{"compound": "3C-carborundum", "system": "+4.5% [111] uniaxial strain", "method": "DFT-LDA", "volume [Å^3/atom]": 11, "experiment": "unstrained SiC (F-43m): volume = 10.35 Å³/atom (diffraction)"}
{"compound": "ordered Mg0.5Cd0.5Cl2", "space_group": "P2/c", "method": "DFT-LDA", "calculated smallest direct gap [eV]": 3.711}